DFT results

LiTaO2 (P63/mmc) by the RPA on the volume (on r²SCAN's orbitals) => RPA atomic volume 9.45 Å³/atom
chondrodite (Mg5Si2O8F2) by the RPA on the volume (on r²SCAN's orbitals) => RPA atomic volume 10.48 Å³/atom; vs measured: volume = 10.29 Å³/atom (296 K, diffraction)
orthorhombic NaAl(CO3)(OH)2 (Imma, orthorhombic) by the RPA on the volume (on PBEsol's orbitals) => RPA atomic volume 9.94 Å³/atom; vs measured: volume = 9.84 Å³/atom (diffraction)